We ran r2SCAN + spin-orbit coupling on Ra₂ZrSe₄ (I4/mmm, #139) and found that its magnitude of the valence-band spin splitting is 0.00 meV, its valence-band spin-splitting coefficient α is 0.00 eV Å, its spin-orbit-induced spin splitting in the conduction band is 0.00 meV and its conduction-band spin-splitting constant α is 0.00 eV Å. When substitutional Mg on the Sb site (Mg_Sb) in Sb₂O₃ (antimony trioxide) (Pccn, #56) is calculated with r2SCAN with HSE06 band edges (remark: further charges may be stable), the charge-state transition level (0/−1) referenced to the VBM is 0.39 eV and the charge-state transition level (0/−1) under the CBM is 2.81 eV. When Ag2CdGeTe2Se2 (C2) is calculated with r2SCAN+rVV10, the unsigned quadrupole coupling constant (QCC) of Ge is 0.972 MHz, the highest nuclear quadrupole resonance frequency of germanium is 0.162 MHz, the principal component of the electric field gradient at the tellurium site is 45.9 ×10²¹ V/m², the η of the EFG at Te is 0.41, the principal component of the electric field gradient at the selenium site is 28.7 ×10²¹ V/m² and the η of the EFG at Se is 0.44. When MoMnPd₄ (P4/mmm, #123) is calculated with DFT-r2SCAN, the principal component of the electric field gradient at the molybdenum site is 1.28 ×10²¹ V/m², the η of the EFG at Mo is 0.00, the unsigned quadrupole coupling constant (QCC) of Mo is 0.683 MHz, the highest nuclear quadrupole resonance frequency of molybdenum is 0.205 MHz, the principal component of the electric field gradient at the manganese site is -2.36 ×10²¹ V/m² and the η of the EFG at Mn is 0.00. We ran r2SCAN+U on Ca₃Mn(SO₄)₂(OH)₆·3H₂O (P6₃/mmc, #194) and found that its computed electronic band gap is 3.31 eV. When substitutional Co on the Bi site (Co_Bi) in trigonal cesium bismuth bromide is calculated with r2SCAN+rVV10 with HSE06 band edges (remark: further charges may be stable), the charge-state transition level (0/−1) referenced to the VBM is 0.73 eV and the charge-state transition level (0/−1) under the CBM is 2.40 eV. When MnCo₃Ga₄ (P4/mmm, #123) is calculated with PBEsol+DMFT, the largest lasting magnetic moment of any d shell in the paramagnetic regime is 2.374 μB and the largest instantaneous d-shell magnetic moment is 2.857 μB. We ran r2SCAN+rVV10 on Cs₃LaP₂S₈ (P2₁, #4) and found that its energy above hull (E_hull) is 0.0 meV/atom, its cohesive energy of the solid is 4.07 eV/atom and its density is 3.50 g/cc. When CsAuMgTe₂ (Cmme, #67) (-3% biaxial strain in the (010) plane) is calculated with DFT-PBEsol, the strain-induced change in total energy is 5.396 meV/atom and the mean in-plane stress σ∥ (positive = tensile) is -0.868 GPa. When Ba2ZnBi2 (Cmc21) is calculated with r2SCAN+rVV10, the energy above hull (E_hull) is 55 meV/atom, the cohesive energy of the solid is 3.13 eV/atom, the density is 6.67 g/cc and the SOC-corrected formation energy is -0.874 eV/atom. When VHf₂S₂Se₄ (C2, #5) is calculated with DFT (LDA) (remark: doubtful: it includes the strain energy of another functional's geometry), the formation energy from the elements is -1.16 eV/atom. When NaEu₃Ti₄O₁₂ (Pm, #6) is calculated with DFT-r2SCAN, the average Bader volume of Na is 8.3 Å3, the average Bader volume of Eu is 15.6 Å3, the average Bader volume of Ti is 6.8 Å3 and the average Bader volume of O is 12.4 Å3. We ran r2SCAN+U on perovskite MnVO₃ and found that its shear modulus μ is 97 GPa and its tensile modulus is 250 GPa. When Y4RhTe3 (P2/c) is calculated with r2SCAN+rVV10, the volume per atom is 28.3 A^3/atom. We ran DFT-HSE06 on Sc₂S₃ (scandium(III) sulfide) (Immm, #71) and found that its computed minimum direct energy gap is 2.70 eV. In the lab, Sc2S3 (Fddd) shows an optical gap of 2.53 eV (at an unstated temperature, by diffuse reflectance, on a powder). When Ca₂ZnFeSi₄O₁₂ (C2, #5) is calculated with r2SCAN+U, the compression modulus is 117 GPa. We ran DFT-r2SCAN on Mo₂CrFe₃ (R-3m, #166) and found that its plasma frequency is 2.08 eV, its √⟨v_F²⟩ is 1.28 ×10⁵ m/s, its ρ·λ is 16.2 ×10⁻¹⁶ Ω m², its lowest free-carrier plasma energy is 1.76 eV, its max. plasma freq. is 2.22 eV and its ρλ product along the best axis is 14.5 ×10⁻¹⁶ Ω m². We ran DFT-r2SCAN on SrPtGaAl₂ (I4mm, #107) and found that its principal component of the electric field gradient at the strontium site is 4.29 ×10²¹ V/m², its η of the EFG at Sr is 0.00, its unsigned quadrupole coupling constant (QCC) of Sr is 31.7 MHz, its highest nuclear quadrupole resonance frequency of strontium is 5.28 MHz, its principal component of the electric field gradient at the gallium site is -0.60 ×10²¹ V/m² and its η of the EFG at Ga is 0.00. When the orthorhombic InPO₄ (011)/tetragonal Sr₄P₂O (001) interface is calculated with r2SCAN+rVV10, the interface separation energy is 1.37 J/m², the smallest cross-interface atomic separation is 2.29 Å and the potential step due to the interface dipole is 2.06 eV. We ran MACE-MPA-0 (machine-learned potential) on La2FeRhGe4 (Amm2) (+1.5% biaxial strain in the (010) plane) and found that its volume per atom is 20.9 A^3/atom. We ran DFT-r2SCAN on Ir3Pt (R-3m) and found that its compression modulus is 346 GPa. When interstitial As in Na3AsS3 (P213) is calculated with DFT-HSE06, the charge-state transition level (+1/0) referenced to the VBM is 1.67 eV, the charge-state transition level (+1/0) under the CBM is 1.77 eV, the charge-state transition level (0/−1) referenced to the VBM is 2.35 eV and the charge-state transition level (0/−1) under the CBM is 1.09 eV. When Cl on O's site in Lu3AlO6 (Cmc21) (site 4a at 0 0.46 0.71) is calculated with r2SCAN with HSE06 band edges, the E_ZPL (hole capture, initial charge 0) is 5.06 eV, the relaxation energy for hole capture in charge state 0 is 1.35 eV, the average phonon energy for hole capture in charge state 0 is 62 meV, the lower bound on the HR factor for hole capture at charge 0 is 21.9 and the PL band maximum ħω_max for radiative capture of a VBM hole in charge state 0 is 3.71 eV. When Heusler LuAu₂In is calculated with DFT-r2SCAN, the electron-phonon resistivity at 300 K is 17.8 μΩ-cm.